Within DFT (r2SCAN), Pt3Nb2Ta [Pmma] is found to have a hull distance of 0.0 meV per atom, an atomisation energy per atom of 7.03 eV/atom, a DOS at EF of 0.44 per eV per atom, an unrenormalised electronic heat capacity coefficient of 6.30 mJ/(mol K²), a ρ of 16.3 g cm⁻³ and a DFT+SOC formation energy of -0.713 eV/atom.
TlLu3C [Pm-3m] was studied in DFT (r2SCAN), where its hull distance equals 0.0 meV per atom, its atomisation energy per atom equals 5.18 eV/atom, its DOS at EF equals 0.05 per eV per atom, its unrenormalised electronic heat capacity coefficient equals 0.65 mJ/(mol K²), its ρ equals 11.49 g cm⁻³ and its DFT+SOC formation energy equals -0.670 eV/atom.
Within DFT (r2SCAN), NbCaF6 [C2/m] is found to have a phonon entropy Sph(50 K) of 33.6 J/(mol K), a phonon entropy Sph(100 K) of 86.4 J/(mol K), a phonon entropy Sph(200 K) of 176.0 J/(mol K), a phonon entropy Sph(298 K) of 240.8 J/(mol K), a phonon entropy Sph(600 K) of 369.6 J/(mol K) and a phonon entropy Sph(1000 K) of 468.8 J/(mol K).
Within PBEsol+DMFT, Al6Co6Ti [Immm] (biaxially strained by +2% in the (001) plane, cell otherwise fixed) is found to have an electronic specific heat coefficient of 67.33 mJ/(mol K²).
Ta3NbW2Pt2 [Pmm2] was studied in PBEsol+DMFT, where its electronic specific heat coefficient equals 15.704 mJ/(mol K²).
PdPt4MgSb [P4/mmm] (-1.5% (001) biaxial strain) was studied in PBEsol+DMFT, where its electronic specific heat coefficient equals 5.082 mJ/(mol K²).
Within DFT (r2SCAN), ordered Ba0.5Sr0.5 [Pm-3m] is found to have an orientation-averaged linear thermal expansion coefficient αL(300 K) of 21.51 10⁻⁶/K, a Grüneisen constant γ at 300 K of 0.890, a Cp (300 K) of 26.26 J/(mol K) and an absolute entropy at 298.15 K of 59.90 J/(mol K).
Within r²SCAN+rVV10, Tl4Hg3O2 [C2/m] is found to have a hull distance of 88 meV per atom, an atomisation energy per atom of 2.29 eV/atom, a DOS at EF of 0.03 per eV per atom, an unrenormalised electronic heat capacity coefficient of 0.63 mJ/(mol K²), a ρ of 10.75 g cm⁻³ and a DFT+SOC formation energy of -0.310 eV/atom.
RhHg2Tl2O6 [C2/m] was studied in DFT (r2SCAN), where its hull distance equals 67 meV per atom, its atomisation energy per atom equals 3.15 eV/atom, its DOS at EF equals 0.19 per eV per atom, its unrenormalised electronic heat capacity coefficient equals 5.0 mJ/(mol K²), its ρ equals 9.40 g cm⁻³ and its DFT+SOC formation energy equals -0.621 eV/atom.
Pd3In7 [Im-3m] was studied in DFT (r2SCAN), where its phonon entropy Sph(50 K) equals 73 J/(mol K), its phonon entropy Sph(100 K) equals 189 J/(mol K), its phonon entropy Sph(200 K) equals 342 J/(mol K), its phonon entropy Sph(298 K) equals 438 J/(mol K), its phonon entropy Sph(600 K) equals 610 J/(mol K) and its phonon entropy Sph(1000 K) equals 737 J/(mol K).
Within PBEsol+DMFT, Cr6N2AsP [I-42m] is found to have an electronic specific heat coefficient of 37.80 mJ/(mol K²).
YPtAs [P63/mmc] was studied in DFT (r2SCAN), where its constant-volume heat capacity at 50 K equals 31.5 J/(mol K), its constant-volume heat capacity at 100 K equals 55.5 J/(mol K), its constant-volume heat capacity at 200 K equals 68.7 J/(mol K), its constant-volume heat capacity at 298 K equals 72.0 J/(mol K), its constant-volume heat capacity at 600 K equals 74.1 J/(mol K) and its constant-volume heat capacity at 1000 K equals 74.7 J/(mol K).
CaZn2As2 [P-3m1] was studied in DFT-PBEsol, where its absolute entropy at 298.15 K equals 177.70 J/(mol K).
Within PBEsol+DMFT, Nb2CaSrO6 [I-42m] is found to have an electronic specific heat coefficient of 10.59 mJ/(mol K²).
Sn2PbTe3 [P-3m1] was studied in PET-OMAD-S (machine-learned potential), where its lowest ω_opt(Γ) (< 0 if imaginary) equals 35.87 cm-1, its orientation-averaged linear thermal expansion coefficient αL(300 K) equals 27.18 10⁻⁶/K, its in-plane (⊥ c) coefficient of linear thermal expansion at 300 K equals 6.129 10⁻⁶/K, its linear thermal expansion coefficient parallel to the c axis at 300 K equals 69.29 10⁻⁶/K, its Grüneisen constant γ at 300 K equals 2.690 and its Cp (300 K) equals 157.62 J/(mol K).
Cu2Bi2YO4Se2 [I4/mmm] (double counting: following, kelvin: 600) was studied in r²SCAN+DMFT at 600 K, paramagnetic, where its DMFT bandgap Eg in the PM phase equals 0.0 eV, its mass renormalisation factor within DMFT equals 1.00, its DMFT Sommerfeld coefficient per mole of formula units equals 4.6 mJ/(mol K²), its largest long-time local moment (z component, paramagnetic DMFT) equals 0.01 μB and its largest DMFT instantaneous on-site magnetic moment (z component) equals 0.28 μB. When Cu2Bi2YO4Se2 (I4/mmm) is measured, the Sommerfeld coefficient is 3.6 mJ/(mol K²) (in a sample slightly short of selenium, at a low temperature, from the heat capacity, on a polycrystal).
Within PBEsol+DMFT, Ru4Cu [I4/m] (+5.4% shear strain between [100] and [001]) is found to have an electronic specific heat coefficient of 18.050 mJ/(mol K²).
Within PET-OMAD-S (machine-learned potential), HfTiC2 [P4/mmm] is found to have an absolute entropy at 298.15 K of 69.32 J/(mol K).
Within PBEsol+DMFT, Ta2Mo2C3 [C2/m] is found to have an electronic specific heat coefficient of 7.252 mJ/(mol K²).
Within DFT (r2SCAN), thulium disilicate (Tm2Si2O7) [C2/m] is found to have a phonon entropy Sph(50 K) of 13 J/(mol K), a phonon entropy Sph(100 K) of 50 J/(mol K), a phonon entropy Sph(200 K) of 125 J/(mol K), a phonon entropy Sph(298 K) of 191 J/(mol K), a phonon entropy Sph(600 K) of 343 J/(mol K) and a phonon entropy Sph(1000 K) of 473 J/(mol K).
Be2CaAs2 [P-3m1] was studied in DFT-PBEsol, where its lowest ω_opt(Γ) (< 0 if imaginary) equals 84.45 cm-1, its orientation-averaged linear thermal expansion coefficient αL(300 K) equals 11.13 10⁻⁶/K, its in-plane (⊥ c) coefficient of linear thermal expansion at 300 K equals 9.996 10⁻⁶/K, its linear thermal expansion coefficient parallel to the c axis at 300 K equals 13.39 10⁻⁶/K, its Grüneisen constant γ at 300 K equals 1.219 and its Cp (300 K) equals 108.10 J/(mol K).
Ru4Y2BCP2 [C2/m] was studied in PBEsol+DMFT, where its electronic specific heat coefficient equals 12.53 mJ/(mol K²).
TiCN2 [R-3m] (double counting: fixed, bands: pbesol, kelvin: 600) was studied in PBEsol+DMFT at 600 K with a fixed double counting, where its minimum of the magnetic-ion character at the VBM and at the CBM (DMFT, 0 if gapless or if the gap is set by a wide band) equals 0.00 % and its electronic heat capacity coefficient by DMFT equals 5.2 mJ/(mol K²).
Within DFT (r2SCAN), BiTi2 [I4/mmm] is found to have a hull distance of 61 meV per atom, an atomisation energy per atom of 4.07 eV/atom, a DOS at EF of 0.60 per eV per atom, an unrenormalised electronic heat capacity coefficient of 4.23 mJ/(mol K²), a ρ of 8.71 g cm⁻³ and a DFT+SOC formation energy of -0.152 eV/atom.